{"formula": "NaAg2SbO4", "sg": "P2/c", "xc": "r²SCAN", "volume [Å³ per atom]": 13}
{"formula": "CsCl-type ScAl", "case": "(111) plane strained biaxially by +3%", "xc": "GGA-PBEsol", "lowest optical phonon at the zone centre (negative if imaginary) [cm⁻¹]": 253.1}
{"formula": "TiCo2Be", "sg": "Fm-3m", "xc": "GGA-PBE", "volume [Å³ per atom]": 11}
{"formula": "CoOsSb₄", "sg": "C2/m, monoclinic", "xc": "r²SCAN", "volume [Å³ per atom]": 21}
{"formula": "Föppl-structure lithium peroxide", "case": "+1% uniaxial strain parallel to [11-20]", "xc": "GGA-PBEsol", "lattice constant a [Å]": 3.125, "lattice constant c [Å]": 7.555, "density [g/cm³]": 2.368, "mean distance to the nearest neighbour [Å]": 1.784, "shortest distance from O to its first shell of neighbours [Å]": 1.531, "longest distance from O to its first shell of neighbours [Å]": 1.531, "experimental value": "unstrained LiO (P63/mmc): a = 3.142, c = 7.65 Å (experimental geometry quoted from Föppl); unstrained LiO (hexagonal, P63/mmc): density 2.36 g/cm³"}
{"formula": "ordered PbI₀.₅BrCl₀.₅", "sg": "Pmc2₁, orthorhombic", "xc": "r²SCAN+rVV10", "mean electron mass [electron masses]": 0.61}
{"formula": "CsInTe2", "sg": "I-4m2", "xc": "HSE", "calculated least direct gap [eV]": 1.57}
{"formula": "aluminum nitride (AlN)", "case": "(0001) plane strained biaxially by +4.5%", "xc": "GGA-PBEsol", "volume [Å³ per atom]": 11, "experimental value": "unstrained AlN (P63mc): volume 10.43 Å³/atom (diffraction)"}
{"formula": "Y₂RuTe₂", "sg": "I-42d, tetragonal", "xc": "HSE", "calculated band gap [eV]": 0.0}
{"formula": "indium phosphide (InP)", "case": "at 4 GPa", "xc": "rSCAN", "mean electron mass [electron masses]": 0.09, "experimental value": "InP (zincblende, F-43m) at ambient pressure: electron mass 0.077 m_e (300 K)"}
{"formula": "Li₅NCl₂", "sg": "P2/m, monoclinic", "xc": "MACE-MPA-0 (machine-learned potential)", "energy of formation [eV per atom]": -1.1}
{"formula": "tin selenohypodiphosphate (Sn₂P₂Se₆)", "sg": "P2₁/c, monoclinic", "xc": "HSE", "calculated least direct gap [eV]": 1.88, "experimental value": "band gap 1.73 eV (single crystal)"}
{"formula": "BaHf₆S₈", "sg": "P-6, hexagonal", "xc": "r²SCAN", "energy of formation [eV per atom]": -1.7}
{"formula": "HfAu₂Ga", "sg": "Fm-3m, cubic", "xc": "LDA", "lowest optical phonon at the zone centre (negative if imaginary) [cm⁻¹]": 89.84}
{"formula": "ordered Si₀.₅Ge₀.₅", "sg": "P-6m2, hexagonal", "case": "B on the Si site (next to 4 Si), 1-in-16 replacement", "xc": "GGA-PBE", "calculated gap between filled and empty levels [eV]": 0.000}
{"formula": "rock-salt calcium telluride", "sg": "Fm-3m, cubic", "xc": "G0W0 with spin-orbit coupling", "calculated band gap [eV]": 2.9, "experimental value": "optical gap 4.1 eV"}
{"formula": "CoTeI", "sg": "Pmmn", "xc": "r²SCAN+rVV10", "energy of formation [eV per atom]": -0.1}
{"formula": "rock-salt rubidium chloride", "case": "at 2 GPa", "xc": "GGA-PBEsol", "volume [Å³ per atom]": 32, "experimental value": "RbCl (Fm-3m) at ambient pressure: volume 35.60 Å³/atom (diffraction)"}
{"formula": "MnTiO₄", "sg": "I4₁md, tetragonal", "xc": "r²SCAN", "spin polarisation of a current along its best direction [%]": 0.0, "largest altermagnetic splitting [eV]": 0.00, "mean altermagnetic splitting [eV]": 0.000, "lead of the best altermagnetic order over the best other [meV per magnetic atom]": -6.2}
{"formula": "Ti₅Pt₃C", "sg": "P6₃/mcm, hexagonal", "xc": "r²SCAN", "volume [Å³ per atom]": 15}
{"formula": "Ba15Be4O12Te7", "sg": "R-3m", "xc": "r²SCAN", "net moment [μB per atom]": 0.0}
{"formula": "YNiSi₂", "sg": "Cmcm, orthorhombic", "xc": "r²SCAN", "density [g/cm³]": 5.24, "energy above competing phases [meV/atom]": -30, "cohesive energy [eV/atom]": 5.40, "states at Fermi level [per eV per atom]": 0.34}
{"formula": "NaInSi₂O₆ clinopyroxene", "xc": "r²SCAN+rVV10", "energy of formation [eV per atom]": -2.7}
{"formula": "La₂BrCl₂", "sg": "C2/m, monoclinic", "xc": "r²SCAN+rVV10", "density [g/cm³]": 4.55, "energy above competing phases [meV/atom]": 45, "cohesive energy [eV/atom]": 4.62}
{"formula": "SrCoN", "sg": "Cmcm", "case": "j: 0.6, double counting: following, kelvin: 600", "xc": "PBEsol+DMFT at 600 K with J = 0.6 eV", "magnetic ions' share of the states at the poorer edge of the gap by DMFT, taken as 0 if there is no gap or a wide band sets it [%]": 0.0}
{"formula": "Li2TiCl6", "sg": "P-31m", "xc": "DD-r²SCANH", "calculated band gap [eV]": 3.9}
{"formula": "KIr₂As₂", "sg": "I4/mmm, tetragonal", "xc": "GGA-PBEsol", "resistivity at 300 K [μΩ cm]": 32}
{"formula": "wurtzite GaN", "sg": "P63mc", "xc": "GW (G0W0@PBE)", "calculated smallest direct gap [eV]": 3.119, "experimental value": "band gap 3.42 eV (wurtzite)"}
{"formula": "Co₅Fe₄Ge₃O₁₆", "sg": "C2, monoclinic", "xc": "r²SCAN", "largest atomic moment [μB]": 3.65, "magnetisation [T]": 1.08, "lead of parallel spins over the best other order [meV per magnetic atom]": -30.8}
{"formula": "sodium yttrium carbonate (NaY(CO₃)₂)", "sg": "P2, monoclinic", "xc": "r²SCAN", "net moment [μB per atom]": 0.0}
{"formula": "AuICl₂", "sg": "R3m, rhombohedral", "xc": "PET-MAD, harmonic (on a structure that the potential relaxed and DFT didn't)", "lowest optical phonon at Γ (negative if imaginary) by a learned potential [cm⁻¹]": 14, "highest phonon at Γ without the LO shift by a learned potential [cm⁻¹]": 335, "lowest phonon among the waves that double the cell (negative if imaginary) by a learned potential [cm⁻¹]": -4, "top of the phonon spectrum by a learned potential [cm⁻¹]": 335}
{"formula": "RuWBr6", "sg": "P-31m", "xc": "r²SCAN+U+rVV10", "energy of formation [eV per atom]": -0.5}